Computed values

| formula | space group | case | theory | theoretical Eg [eV] | experiment |
|---|---|---|---|---|---|
| Br2FU | R3m, no. 160 | - | DFT-HSE06 | 2.25 | - |
| FeV11 | Immm, no. 71 | - | DFT-HSE06 | 0.00 | - |
| S3Y2 | C2/m, no. 12 | - | DD-PBE0 | 2.87 | S3Y2 (monoclinic, P21/m): band gap 2.58 eV |
| monoclinic BiMnO3 | C2/c, no. 15 | - | HSE06+D3 | 1.95 | band gap 0.9 eV (monoclinic distorted perovskite, powder, soft X-ray emission and absorption) |
| rutile O2Ta | P42/mnm, no. 136 | (110) biaxial strain, ε = -1.2% | DFT-PBEsol | 0.00 | O2Ta (P42/mnm): band gap 0.3 eV (film, spectroscopic ellipsometry) |
| C8H4F4O | P21/c, no. 14 | - | r2SCAN+rVV10 | 3.11 | - |
| Mo2S2Se2Te2W | P3m1, no. 156 | - | DFT-HSE06 | 0.14 | - |
| (110)-oriented NiTi2W surface | P4/mmm, no. 123 | film thickness 4.4 Å | DFT-HSE06 | 0.00 | - |